Calculated properties

KTiF2Br2 in P4/mmm; r²SCAN (remark: doubtful: the run may have ended in a false, metastable or unconverged electronic or spin state); calculated VBM–CBM gap 0.0 eV
costibite CoSbS in Pmn21; HSE; calculated VBM–CBM gap 0.6 eV; vs lab value: CoSbS (Pbca): band gap = 0.69 eV (polycrystal, Arrhenius slope of the intrinsic resistivity above 700 K)
tetragonal ordered In0.75Al0.25Sb in I-42m; HSE; calculated VBM–CBM gap 0.8 eV
CrVO4-type InPO4; r²SCAN; calculated VBM–CBM gap 3.3 eV; vs lab value: band gap = 3.8 eV
tetragonal MnPt9Au2 in P4/mmm, +1.5% biaxial strain in (100), no Poisson relaxation; PBEsol+DMFT; calculated VBM–CBM gap 0.0 eV
TaZrV2N4 in Pmm2; GGA-PBEsol; calculated VBM–CBM gap 0.0 eV
orthorhombic MgInAsSe in Pmm2; HSE; calculated VBM–CBM gap 1.2 eV
trigonal BaEuAg2P2 in P-3m1; HSE; calculated VBM–CBM gap 0.4 eV